Simulation summary

| Compound | Symmetry | Case | Functional | Average volume per atom [Å³ per atom] | experiment |
|---|---|---|---|---|---|
| Sc2Hf2N2S3 | #166 | - | r²SCAN | 15.8 | - |
| CaPt(CN)2 | Cmcm | - | PBEsol | 16.8 | - |
| lithium indium hydride (LiInH4) | #82 | - | r²SCAN | 17.4 | - |
| MgZnTe2 | P-4m2 | -0.5% biaxial strain in the (001) plane | PBEsol | 30.5 | - |
| rock-salt NbC | - | +2.4% uniaxial strain along [110] | r²SCAN | 11.4 | unstrained NbC (Fm-3m): volume = 11.16 Å³/atom (diffraction) |
| LiGeP | #186 | - | r2SCAN+rVV10 | 18.6 | - |
| KAg2SbS4 | #121 | - | r²SCAN | 25.4 | volume = 25.01 Å³/atom (diffraction) |
| Na2GeTeO6 | R3 | - | HSE06 | 12.1 | Na2GeTeO6 (P-31c): volume = 11.96 Å³/atom (diffraction) |
| TaSiAs | #129 | - | optB86b-vdW | 16.1 | volume = 16.03 Å³/atom (diffraction) |
| potassium gold indium antimonide (K2AuInSb2) | #25 | - | HSEsol | 33.9 | - |
| LiW3O9 | P-3m1 | - | r²SCAN | 12.8 | - |
| Sr3N2(CN2)2 | #2 | - | r2SCANh | 15.9 | - |